| Compound | Space group | System | Method | Remark | Result |
|---|---|---|---|---|---|
| HfZrCuAgSn4 | Pm | SL with (m, n) = (2, 2) | PBEsol | - | volume 20.1 Å³/atom |
| YIrGe2 | Immm | neutral vacant yttrium site, Wyckoff position 4i (0, 0, 0.21), Y-rich limit | r2SCAN | - | unrelaxed formation energy 4.58 eV; change of net moment 0.0 μB |
| Cd2Sn2SbP3 | C2 | vacant phosphorus site, 2b site (0, 0.77, 0.5), under growth conditions most favorable to the defect | r²SCAN+rVV10 with HSE06 band edges | further charges may be stable | formation energy with Fermi level at valence band top (charge 0) 1.06 eV; formation energy with Fermi level at valence band top (charge -1) 1.15 eV |
| FeNi | Pnma | - | r2SCAN | - | resistivity times mean free path along worst axis 13.3 ×10⁻¹⁶ Ω m²; spin polarisation of current 88 % |
| R-niobium pentoxide | - | substitutional fluorine impurity at the oxygen site, Wyckoff 4i, at 0.15 0 0.51 in direct coordinates | DD-RSH-CAM | further charges may be stable | transition level above valence band (+1/0) 4.34 eV; transition level below conduction band (+1/0) 0.69 eV |
| AgHg2AlSe4 | I-42m | electron transport | HSE06 + SOC | - | highest power factor over relaxation time (300 K) 1.2 ×10¹⁰ W/(m K² s); highest power factor over relaxation time (600 K) 3.2 ×10¹⁰ W/(m K² s); highest power factor over relaxation time (900 K) 5.9 ×10¹⁰ W/(m K² s) |
| fcc Co(111)/Rb2Se(111) stack | - | - | r²SCAN+rVV10 | this method failed a lab check: work of separation | work of separation 0.41 J/m² |
| ZrTiN2 | Pmmn | - | PBEsol | - | energy of formation -1.88 eV/atom |
| K2EuNb5O15 | Pbam | - | r2SCAN | - | bulk over shear modulus 1.80; longitudinal sound speed 7.46 km/s; transverse sound speed 4.21 km/s; mean sound speed 4.68 km/s; Debye temperature 586 K; minimum lattice thermal conductivity 1.6 W/(m K) |
| Ag2Ni2F7 | Fd-3m | - | r²SCAN+U | - | calculated band gap 0.00 eV |
| kagome Fe3Sn2 | R-3m | at 300 K | r2SCAN | metallic, and in good metals electrons carry most of the heat; the lattice part leaves out scattering by electrons, so may be too high | electronic thermal conductivity by Wiedemann Franz at 300 K (PBEsol) 14 W/(m K); lattice thermal conductivity (a) 2.0 W/(m K); lattice thermal conductivity (b) 2.0 W/(m K); lattice thermal conductivity (c) 1.1 W/(m K) |
| Y2CoZn | Amm2 | - | r2SCAN | - | energy of formation -0.18 eV/atom |
| NaZn4Sb3 | P63/mmc | - | r2SCAN | - | states at Fermi level with spin-orbit coupling 0.03 per eV per atom |
| Pt4NiHg | P4/mmm | - | PBEsol | - | elastic constant C33 281.3 GPa; elastic constant C44 58.58 GPa; largest spin moment on one atom 0.745 μB; orbital moment of the most magnetic element 0.013 μB; Poisson's ratio (Hill average) 0.382; longitudinal speed of sound in a polycrystal 4.039 km/s |
| PtSn3Se4S4 | P-3m1 | - | r²SCAN+rVV10 | - | volume 23.4 Å³/atom |
| Ni3Bi4 | C2/m | - | r2SCAN | - | absorption of a small sphere in water (400 to 700 nm) 14 μm²/μm³; absorption of a small sphere in water (700 to 1350 nm) 3.8 μm²/μm³ |
| dicobalt silicide | Pnma | Pt at infinite dilution | r2SCAN | it replaces Co | heat of solution at saturation 0.48 eV; change of volume 6.9 Å³ per solute atom |
| CsAgC2 | P42/mmc | neutral oxygen in an interstitial position, 32-site supercell | HSE06 | - | calculated widest gap near the Fermi level 3.273 eV; calculated gap between filled and empty levels 3.273 eV |
| Ta6Pt7 | R-3m | - | r2SCAN | - | density 18.92 g/cm³; mean distance to the nearest neighbour 2.685 Å; lattice constant a 5.196 Å; lattice constant c 27.60 Å; mean distance from the Pt site to its first shell of neighbours 2.799 Å |
| Cu2InAlTeS3 | P1 | - | r2SCAN | - | net moment 0.00 μB/atom |
| LaCu2Al3 | P6/mmm | - | r2SCAN | - | shear modulus 64 GPa; Young's modulus 158 GPa |
| Rb3NpTi2O8 | P-3m1 | - | r2SCAN | - | energy above hull 66 meV/atom; cohesive energy 5.64 eV/atom; density 4.72 g/cm³; formation energy with spin-orbit coupling -2.869 eV/atom |
| YScGaN3 | P3m1 | +1.5% [1-100] uniaxial strain, lateral dimensions fixed | PET-OMat-S (machine-learned potential) | - | energy relative to the unstrained cell 2.565 meV/atom; uniaxial stress, positive in tension 4.466 GPa |
| delta-Ce11O20 | - | - | r²SCAN+U | One compound that might be among its lowest competing phases, Ce16O27 (from the Materials Project, space group P1, with 86 atoms in its primitive cell), went uncalculated, so the energy above the hull may be too low | energy above hull 0.0 meV/atom |